compound	space group	case	functional	remark	highest zone-center phonon [cm-1]	expt.
MoTa2C3	P-3m1	-	DFT-PBEsol	without LO-TO splitting	679	-
Li3TlHgTe3	Pmm2	-	r2SCAN+rVV10	without LO-TO splitting	347	-
ScAu2Mg	Fm-3m	-	PET-OMAD-S (machine-learned potential)	without LO-TO splitting	251	-
wurtzite InN	-	at 1.5 GPa	PET-OMAD-S (machine-learned potential)	without LO-TO splitting	564	InN (F-43m): highest zone-centre phonon = 457 cm⁻¹ (film, Raman scattering)
gamma-TiAl	P4/mmm	at 4 GPa	DFT-PBEsol	without LO-TO splitting	329	-
spinel CdAl2O4	Fd-3m	-	DFT-PBEsol	without LO-TO splitting	762	-
MgBe2Cl6	P2_1/c	-	r2SCAN+rVV10	without LO-TO splitting	698	-
Cs3Sc3Hf2S10	Cm	-	r2SCAN+rVV10	without LO-TO splitting	343	-
KInS2	R-3m	-	DFT (r2SCAN)	without LO-TO splitting	289	-
β-brass (CuZn)	-	-2% biaxial strain in the (111) plane	MACE-MPA-0 (machine-learned potential)	without LO-TO splitting	213	-
RuNbN2	P-3m1	-	PET-MAD-S 1.6 (machine-learned potential)	without LO-TO splitting	640	-
Lu2Zr3O9	P1	-	DFT (r2SCAN)	without LO-TO splitting	693	-
B2 ScZn	-	-	PET-OMAD-S (machine-learned potential)	without LO-TO splitting	202	-
Cu2O	Pn-3m	at 20 GPa	DFT-PBEsol	without LO-TO splitting	790	Cu2O (cuprite, Pn-3m) at ambient pressure: highest zone-centre phonon = 605 cm⁻¹ (single crystal, infrared reflectance with Kramers-Kronig transformation)
Bi2O2S	Pnnm	-	r2SCAN+rVV10	without LO-TO splitting	545	-
LiCaN	Pnma	-	DFT (r2SCAN)	without LO-TO splitting	627	-
phi-AgIn2	I4/mcm	-	MACE-MPA-0 (machine-learned potential)	without LO-TO splitting	154	-
Ga3P2Sb	I-4m2	-	DFT-PBEsol	without LO-TO splitting	343	Ga3P2Sb (alloy, F-43m): highest zone-centre phonon = 335 cm⁻¹ (film, Raman scattering)
TiSiC2	R3m	-	DFT-PBEsol	without LO-TO splitting	755	-
TiHfC2	P4/mmm	-	DFT-PBEsol	without LO-TO splitting	654	-
alpha-Ta2C	P-3m1	-3.6% biaxial strain in the (0001) plane, other dimensions held	PET-MAD-S 1.6 (machine-learned potential)	without LO-TO splitting	670	-
TiWAl2	P4/mmm	on the lattice of TiCuAl2	PET-MAD-S 1.6 (machine-learned potential)	without LO-TO splitting	409	-
B2 ZrRu	Pm-3m	-	DFT-PBEsol	without LO-TO splitting	192	-
cubic perovskite LiBaF3	-	+1% uniaxial strain along [001]	DFT-PBEsol	without LO-TO splitting	402	-
HgUO4	R-3m	-	r2SCAN+rVV10	without LO-TO splitting	618	-
CsSrBr3	Pnma	-	r2SCAN+rVV10	without LO-TO splitting	167	-
CuAu-ordered AlGaAs2	P-4m2	-	DFT (LDA)	without LO-TO splitting	374	-
CsTlIBr	P4/mmm	-	DFT (LDA)	without LO-TO splitting	112	-
Co2ZrSi2	I4/mmm	-	PET-OMAD-S (machine-learned potential)	without LO-TO splitting	505	-
chalcopyrite CuAlSe2	-	-	PET-OMAD-S (machine-learned potential)	without LO-TO splitting	354	-
BiInMoO6	Pca2_1	-	DFT (r2SCAN)	without LO-TO splitting	914	-
CaGeP2S6	P2_1	-	DFT (r2SCAN)	without LO-TO splitting	648	-